Simulation summary

r²SCAN gives rhombohedral CsRbAl$_{2}$F$_{8}$ (cesium rubidium aluminum fluoride) (space group No. 148) an E$_{hull}$ of 112 meV atom⁻¹, an atomization energy per atom of 4.84 eV per atom and a volumetric mass density of 3.05 g/cm^3.
r2SCAN+rVV10 gives C16H12Cl2O2 (space group P-1) an E$_{hull}$ of 299 meV atom⁻¹, an atomization energy per atom of 5.05 eV per atom and a volumetric mass density of 1.64 g/cm^3.
r2SCAN+rVV10 predicts that Al2RhBr8 (space group C2/m) has an E$_{hull}$ of 61 meV atom⁻¹, an atomization energy per atom of 3.27 eV per atom and a volumetric mass density of 4.02 g/cm^3.
r²SCAN predicts that triclinic Li$_{2}$CuHgCl$_{6}$ (lithium copper mercury chloride) (space group No. 1) has an E$_{hull}$ of 41 meV atom⁻¹, an atomization energy per atom of 2.78 eV per atom, a volumetric mass density of 3.71 g/cm^3 and a formation enthalpy with spin-orbit coupling of -1.251 eV per atom.
r²SCAN predicts that cubic Li$_{6}$CaBr$_{8}$ (lithium calcium bromide) (space group No. 225) has an E$_{hull}$ of 23 meV atom⁻¹, an atomization energy per atom of 3.31 eV per atom and a volumetric mass density of 3.46 g/cm^3.
Experiment gives YbOCl (R-3m) a formation enthalpy of -954.6 kJ/mol, or -3.298 eV/atom (powder, 298 K, oxide melt drop solution calorimetry). r2SCAN+rVV10 gives YbOCl (space group R-3m) an E$_{hull}$ of 0.0 meV atom⁻¹, an atomization energy per atom of 5.28 eV per atom, a volumetric mass density of 6.81 g/cm^3 and a formation enthalpy with spin-orbit coupling of -3.187 eV per atom.
r²SCAN predicts that monoclinic DyO$_{7}$Si$_{2}$Tb (space group No. 5) (remark: 4f levels left out) has an E$_{hull}$ of 2 meV atom⁻¹ and a volumetric mass density of 5.65 g/cm^3.
r2SCAN+rVV10 gives monoclinic CsHgBr$_{3}$ (cesium mercury bromide) (space group No. 15) an E$_{hull}$ of 0.0 meV atom⁻¹, an atomization energy per atom of 2.38 eV per atom, a volumetric mass density of 5.29 g/cm^3 and a formation enthalpy with spin-orbit coupling of -1.183 eV per atom.
r²SCAN gives NaLa2TaO6 (space group P21/c) an E$_{hull}$ of 0.0 meV atom⁻¹, an atomization energy per atom of 6.75 eV per atom, a volumetric mass density of 6.91 g/cm^3 and a formation enthalpy with spin-orbit coupling of -3.351 eV per atom.
r²SCAN predicts that NaNd(SeO4)2 (space group I-4m2) (remark: 4f levels left out) has an E$_{hull}$ of 0.0 meV atom⁻¹ and a volumetric mass density of 4.46 g/cm^3.
r2SCAN+rVV10 predicts that tetragonal BaSnP$_{2}$ (barium tin phosphide) (space group No. 122) has an E$_{hull}$ of 66 meV atom⁻¹, an atomization energy per atom of 3.90 eV per atom, a volumetric mass density of 4.59 g/cm^3 and a formation enthalpy with spin-orbit coupling of -0.706 eV per atom.
r2SCAN+rVV10 predicts that monoclinic BiF$_{8}$Sb (space group No. 11) has an E$_{hull}$ of 0.0 meV atom⁻¹, an atomization energy per atom of 3.80 eV per atom, a volumetric mass density of 5.61 g/cm^3 and a formation enthalpy with spin-orbit coupling of -2.494 eV per atom.